Ca<sub>2</sub>N<sub>2</sub>Zn (I4/mmm, tetragonal) by DFT (PBEsol) → volume 15.6 Å³ per atom [experimental value: volume = 16.26 Å³/atom (diffraction)]
AgI (P-6m2, hexagonal) by r²SCAN+rVV10 → volume 28.9 Å³ per atom [experimental value: AgI (P6mm): volume = 34.45 Å³/atom (diffraction)]
Na2O2 (C2/m) by r2SCAN meta-GGA → volume 13.5 Å³ per atom [experimental value: Na2O2 (P-62m): volume = 12.48 Å³/atom (diffraction)]
CsIRb (R3m, rhombohedral) by vdW-DF-cx → volume 69.4 Å³ per atom
B2 RhY (Pm-3m, cubic) by r2SCAN meta-GGA → volume 19.9 Å³ per atom [experimental value: volume = 19.77 Å³/atom (diffraction)]
AlO<sub>4</sub>V (C2/m, monoclinic) by r2SCAN meta-GGA → volume 10.6 Å³ per atom
B<sub>2</sub>BaF<sub>2</sub>O<sub>3</sub> (Pnc2, orthorhombic) by r2SCAN meta-GGA → volume 10.7 Å³ per atom
LiNi<sub>2</sub>Sn<sub>3</sub> (P-6m2, hexagonal) by DFT (PBEsol) → volume 18.2 Å³ per atom
chalcopyrite ZnSiAs2 (I-42d) by PET-OMAD-S (machine-learned potential) → volume 21.4 Å³ per atom
ordered Si<sub>0.875</sub>Ge<sub>0.125</sub> (P-43m, cubic) by Tersoff (force field) → volume 20.3 Å³ per atom
K2FeIO6 (R-3m) by r²SCAN+U → volume 12.9 Å³ per atom
Cd2(O2)F2 (P21/c) by r2SCAN meta-GGA → volume 12.9 Å³ per atom